DFT results

Bi2Ba3TeO9 (P-3c1); r2SCAN0; computed bandgap: 4.06 eV
Zn3MgSr (P42/mmc); r2SCAN meta-GGA; interband imaginary permittivity ε″ at 3 eV: 5.6; interband imaginary permittivity ε″ at 5 eV: 3.4
Sr2CuAu4Ga3 (P-4m2); r2SCAN meta-GGA; colour parameter L*: 86; a* value: -1; b* value: 4; C* (CIELAB color): 4
hcp In; r2SCAN meta-GGA; g(EF): 0.44 per eV per atom
Ga2Mg2Ca (C2/m); r2SCAN meta-GGA; avg. Im ε_inter for λ from 800 to 2500 nm: 21
Sr2NF (Fd-3m), Vac_F defect; HSE06 hybrid DFT; ε(0/+) − Ev: 0.90 eV; Ec − ε(0/+): 1.55 eV; ε(−/0) − Ev: 1.97 eV; Ec − ε(−/0): 0.47 eV
ZnNiBa (P-6m2); DFT (PBEsol); B0: 48 GPa
InRuY4 (F-43m); r2SCAN meta-GGA; reflection dip wavelength λ_dip: 630 nm; reflectance at the local minimum of the reflection spectrum: 49 %
GaCuSc (C2/m); r2SCAN meta-GGA (remark: metallic, and in good metals electrons carry most of the heat); B/G ratio: 1.72; longitudinal acoustic velocity: 5.54 km s⁻¹; transverse elastic wave velocity vt: 3.17 km s⁻¹; mean acoustic wave velocity: 3.52 km s⁻¹; Debye temp.: 413 K; minimal lattice thermal conductivity (k_min): 1.0 W/m·K
MgO, Ga_Mg-Na_Mg; HSE06 hybrid DFT; E_bind (energy released on pairing) for EF at the VBM: 0.17 eV; E_bind (energy released on pairing) for EF at midgap: 0.45 eV; E_bind (energy released on pairing) for EF at the CBM: -0.29 eV; E_bind (energy released on pairing) for neutral defects: 6.08 eV
Zn2Au8Ag3 (Cmmm); r2SCAN meta-GGA; computed energy gap including spin-orbit interaction: 0.00 eV
MnTi8B18 (R-3m), double counting: fixed, bands: r2scan, kelvin: 600; r2SCAN+DMFT at 600 K with a fixed double counting; magnetic-ion contribution to the states at the poorer edge of the DMFT gap (0 if there is no gap or a wide band sets it): 0.00 %
amorphous Zr0.62Al0.2Si0.18Ox; r2SCAN+rVV10 (remark: a learned potential made the glass); ρ: 4.508 g cm⁻³; modulus of elasticity in tension: 119 GPa; average cation coordination number: 5.57; average bond distance: 2.011 Å; formation energy: -3.43 eV/atom
InCo3La3 (Cmcm); r2SCAN meta-GGA; V/N: 23.1 A^3/atom
TiPb9O11 (P4); r2SCAN+rVV10 and r2SCAN; Fröhlich coupling constant α for electrons: 1.27; binding energy of the electron polaron: 67 meV; effective mass of the electron polaron: 0.61 m₀; Fröhlich α (holes): 2.50; E_bind of the hole polaron: 134 meV; polaron mass for holes: 3.0 m₀
Bi2O2Te (I4/mmm); DFT-LDA; V/N: 19.3 A^3/atom
ZnCaOS (P63mc); HSE06 hybrid DFT; cell length a: 3.760 Å; unit-cell parameter c: 11.416 Å [measured: a = 3.757, c = 11.404 Å]
Pd4LaCa (F-43m); r2SCAN meta-GGA; colour parameter L*: 76; a* value: 10; b* value: 4; C* (CIELAB color): 11
Os2Se5 (C2/m); r2SCAN meta-GGA (remark: without LO-TO splitting); maximum zone-center phonon frequency (no LO-TO splitting): 389 cm^-1
Ca3IrC3N3 (P63/m); r2SCAN + SOC (remark: The undoped crystal's own electrons and holes change the coefficient by 10 μV/K or more up to 10¹⁸ per cm³ at 600 K and up to 10¹⁹ at 900 K, and the second set's often at heavier doping and lower temperature too. Those values, of which some even have their sign reversed, hang on the gap, and on giving electrons and holes the same relaxation time. r2SCAN usually makes a gap too narrow. HSE06 gives these bands a gap of 1.43 eV); Seebeck coefficient S (undoped, DOS scattering, 600 K): -782 μV/K; Seebeck coefficient S (undoped, DOS scattering, 900 K): -526 μV/K
Mg3Ag2Br8 (C2/m); r2SCAN+rVV10 shifted to the HSE06 gap; n(0): 1.91; ε∞: 3.64; index of refraction n for 589 nm light: 1.95; zero-frequency electronic birefringence Δn(0): 0.053; Δn at 589 nm: 0.060; constringence: 30
beta-Si3N4, Mg_Si-O_i; HSE06 hybrid DFT (remark: the host may rearrange around Mg_Si–O_i(-4); Mg_Si–O_i(-4) may not be converged; Mg_Si–O_i can rearrange into a lower defect); metastable ε(4−/3−) − Ev: 3.07 eV; metastable Ec − ε(4−/3−): 2.71 eV
Ca3Au (Pnma); r2SCAN meta-GGA; mass density: 4.01 g cm⁻³; formation energy ΔEcp relative to the most competing phases: 2 meV per atom; energy of cohesion: 2.92 eV/atom; Fermi-level density of states: 0.87 per eV per atom
orthorhombic perovskite ScYO3, (100) surface, terminated by 2 O over YO; r2SCAN meta-GGA; surface energy σ: 1.43 J/m^2
CuInGa4Se8 (P-42m), (103) surface, ending in Se over Se and Ga, from the bulk band edges; HSE06 hybrid DFT; VBM depth below vacuum: 6.07 eV
Sn2ZnK2Se6 (P4/ncc), tin-119 Mössbauer spectra; r2SCAN+rVV10; Sn Mössbauer isomer shift with respect to CaSnO3 or SnO2: 1.57 mm/s; electric quadrupole splitting at the tin nucleus: -0.70 mm/s; main component Vzz of the EFG tensor at Sn: 8.28 ×10²¹ V/m²; η of the EFG at Sn: 0.35
GaRh12B6 (Im-3); r2SCAN meta-GGA; g(EF): 0.66 per eV per atom
delafossite PdCoO2 (R-3m), -0.8% biaxial strain in the (10-10) plane; PET-OMat-S (machine-learned potential); lowest zone-center optical phonon frequency (negative if imaginary): 155.8 cm^-1
ordered HgTe0.25S0.75 (Pmn21); HSE06+D3; computed smallest direct band-gap energy Eg,dir: 0.34 eV; computed energy gap including spin-orbit interaction: 0.27 eV; mass density: 7.93 g cm⁻³; formation energy ΔEcp relative to the most competing phases: 22 meV per atom
Ni5Sr2B4 (C2/m); r2SCAN meta-GGA; V/N: 12.7 A^3/atom
PbTe3 (Im-3m); r2SCAN+rVV10; Pb 6s projected DOS at the Fermi level (states/eV per Pb atom): 0.015; Pb 6p projected DOS at the Fermi level (states/eV per Pb atom): 0.12; Te 5s projected DOS at the Fermi level (states/eV per Te atom): 0.026; Te 5p projected DOS at the Fermi level (states/eV per Te atom): 0.39
W5Ge3 (I4/mcm), temperature: 300 K; r2SCAN meta-GGA (remark: metallic, and in good metals electrons carry most of the heat; the lattice part leaves out scattering by electrons, so may be too high); lattice contribution to the thermal conductivity: 4.4 W/m·K; κ_lat without phonon-isotope scattering: 4.7 W/m·K; lattice thermal conductivity including grain-boundary scattering (100 nm grains): 3.3 W/m·K; lattice component of thermal diffusivity: 1.7 mm²/s; CV/V: 2.59 MJ/(m³ K); heat-capacity-weighted phonon–phonon linewidth in per cent of frequency: 1.5